First-principles data

Ge24.5Nb5.9Bi2.3O67.3 glass by r²SCAN with HSE06's shift (remark: a learned potential made the glass) -> computed E_Tauc 4.584 eV, index of refraction at 633 nm 1.791
AgIn2AsTe2 in No. 119 by DFT-PBEsol -> formation enthalpy -0.20 eV/atom
Cr2Pd8As in Immm by DFT (r2SCAN) -> As 4p orbital occupancy per atom 3.3, DOS-weighted average of E − EF over occupied As 4p states -5.14 eV
Sc11Ir4Sn9 in No. 65 by DFT (r2SCAN) -> magnetization M 0.00 μ_B/atom
C9H6EuN3O7 in P-1 by r²SCAN+rVV10 -> O 2p orbital occupancy per atom 4.7, occupied O 2p band center relative to the valence band maximum -3.81 eV, N 2p orbital occupancy per atom 3.3, occupied N 2p band center relative to the valence band maximum -4.74 eV, H 1s orbital occupancy per atom 0.5, occupied H 1s band center relative to the valence band maximum -6.73 eV
ScFeCo4 in No. 216 by DFT (r2SCAN) -> electronic DOS at the Fermi energy 0.93 per eV per atom
C18H10Cl2N2O4 in No. 14 by r²SCAN+rVV10 -> E(VB) − E(VB−1) 0.00 eV
La4Te3S4 in No. 12 by r²SCAN + spin-orbit coupling -> valence-band spin splitting 0.00 meV, valence-band linear Rashba/Dresselhaus spin-splitting coefficient 0.00 eV Å, conduction-electron spin splitting 0.00 meV, spin-splitting coefficient α for conduction electrons 0.00 eV Å
LaBi5O9 in No. 8 by HSE06, with a core hole -> largest O 1s core-level shift between sites in HSE06 1.30 eV
RbMg4Sb3 in P4/mmm, +1% uniaxial strain along [001] by AM05 -> orientationally averaged effective hole mass (harmonic average) 0.553 m0, strain energy 0.259 meV per atom, uniaxial stress σ (positive in tension) 0.276 GPa
Tc2As3 in No. 2 by DFT (r2SCAN) -> Im ε_inter at ħω = 0.5 eV 25, Im ε_inter at ħω = 0.75 eV 22, Im ε_inter at ħω = 1 eV 21, Im ε_inter at ħω = 1.25 eV 21, Im ε_inter at ħω = 1.5 eV 20, Im ε_inter at ħω = 2 eV 16
GaAl2P3 in No. 157, tin substituting for gallium (SnGa), 1 out of 6 by DFT (r2SCAN) -> ΔE_sub 1.99 eV
V4GaGeN2 in P-6m2 by DFT (r2SCAN) -> Im ε_inter at ħω = 3 eV 13, Im ε_inter at ħω = 5 eV 13
Zr5PtSb3 in P63/mcm by DFT (r2SCAN) -> electronic DOS at the Fermi energy 0.55 per eV per atom
FrScSe2 in No. 194 by DFT-PBEsol -> total (electronic + ionic) dielectric constant 16.3
MgMnRhPt in No. 216 by MACE-MPA-0 (machine-learned potential) -> Voigt–Reuss–Hill shear modulus 50.88 GPa, E_VRH 137.6 GPa, single-crystal elastic constant C11 179.7 GPa, single-crystal elastic constant C12 143.2 GPa, single-crystal elastic constant C44 98.02 GPa, ν_VRH 0.352
Cu2MnTi3Se8 in No. 166 by DFT (r2SCAN) -> G 29.0 GPa, modulus of elasticity 77.1 GPa, Poisson's ratio ν 0.33, density ρ 5.44 g/cm³, bulk modulus (K) 75.6 GPa, universal elastic anisotropy index 0.35
Al8As7Sb in No. 115 by GFN1-xTB (tight binding) -> bulk modulus B 68 GPa
M-holmium tantalate, hydrogen in an interstitial position (H_i), at the chemical potential limit most favorable to the defect by r²SCAN with HSE06 band edges -> formation energy in the +1 charge state with the Fermi level at the valence band maximum -1.92 eV, formation energy in the -1 charge state with the Fermi level at the valence band maximum 6.15 eV
PdSbF6 in No. 225 by DFT (r2SCAN) -> density ρ 3.83 g/cm³
Ca3SeC3 in No. 65 by hybrid DFT (HSE06) (remark: without LO-TO splitting) -> highest-frequency Γ mode without LO–TO splitting 1690 cm-1
SrSnO3 in Imma, O vacancy, site 8g at 0.25 0.04 0.25, in the growth that favours it most by r²SCAN with HSE06 band edges (remark: further charges may be stable; The perfect crystal gains by a distortion that a defect or a carrier set off in another calculation, so it is probably unstable at 0 K, and these numbers are for the undistorted form) -> defect formation enthalpy with the Fermi energy at midgap -0.45 eV
AcNbO4 in No. 88 by DFT (r2SCAN) -> Ac 6d orbital occupancy per atom 1.0, occupied Ac 6d band center relative to the valence band maximum -2.41 eV, Ac 5f orbital occupancy per atom 0.4, occupied Ac 5f band center relative to the valence band maximum -1.78 eV, Nb 4d orbital occupancy per atom 2.6, occupied Nb 4d band center relative to the valence band maximum -2.85 eV
K2AlF5 (potassium pentafluoroaluminate) in No. 123, (1 0 1) surface, top layer 2 F, then KAl, from the bulk band edges by DFT (r2SCAN) -> VBM depth below vacuum 8.53 eV
Ni3Sn4 in C2/m by DFT (r2SCAN) -> temperature coefficient of resistivity at 300 K 0.36 % per K, electrical resistivity at 77 K 2.3 micro-ohm cm, 8 nm wire resistivity at 300 K along the best of three axes 21 micro-ohm cm, 300 K current-weighted mean free path of conduction electrons 12 nm, Drude scattering time τ at 300 K 15 fs, electron thermal conductivity ke at 300 K (WF law) 56 W m⁻¹ K⁻¹
CdPbSe2 in No. 123 by r²SCAN+SOC -> N(E) within ~0.4 eV of EF 0.156 states/eV per atom, ΔE_mix vs. Fm-3m PbSe and Fm-3m CdSe 60.51 meV per atom
Y2ScZr3N6 in No. 12, neutral native nitrogen interstitial (N_i), 36-atom simulation cell by DFT-PBEsol -> N(E) within ~0.4 eV of EF 0.242 states/eV per atom
Ga2AlN3 in No. 156, -1.5% uniaxial strain parallel to [0001] by DD-RSH-CAM -> computed electronic band gap 4.27 eV [observed: Ga2AlN3 (alloy, P63mc): band gap = 4.09 eV (film, photoluminescence peak)]
Sr2TaN3 in No. 15, native tantalum interstitial (Ta_i) by r²SCAN with HSE06 band edges -> number of unpaired spins in charge state +5 0.00, number of unpaired spins in charge state +3 0.00, number of unpaired spins in charge state +2 1, number of unpaired spins in charge state +1 0.00, number of unpaired spins in charge state 0 1, number of unpaired spins in charge state -1 0.00
Cr3Si-type Mo3Pt, iron substituting for platinum (FePt), 1 out of 8 by DFT (r2SCAN) -> N(E) within ~0.4 eV of EF 0.916 states/eV per atom, spin polarization near the Fermi level -1.29 %, total spin magnetic moment of the cell 3.528 μB, largest local spin magnetic moment μ_spin 2.880 μB
P-3m1 SrMg2Sb2(0001) on C2/m As2Te3(001) by r²SCAN+rVV10 with HSE06 band edges -> valence band discontinuity ΔEv (positive if higher in SrMg2Sb2) 0.33 eV, conduction band discontinuity ΔEc (positive if higher in SrMg2Sb2) 0.96 eV
Ir5Al6(0 0 1) in No. 71, 12.7 Å thick layer by DFT (r2SCAN) -> γ_surf 1.88 J m⁻²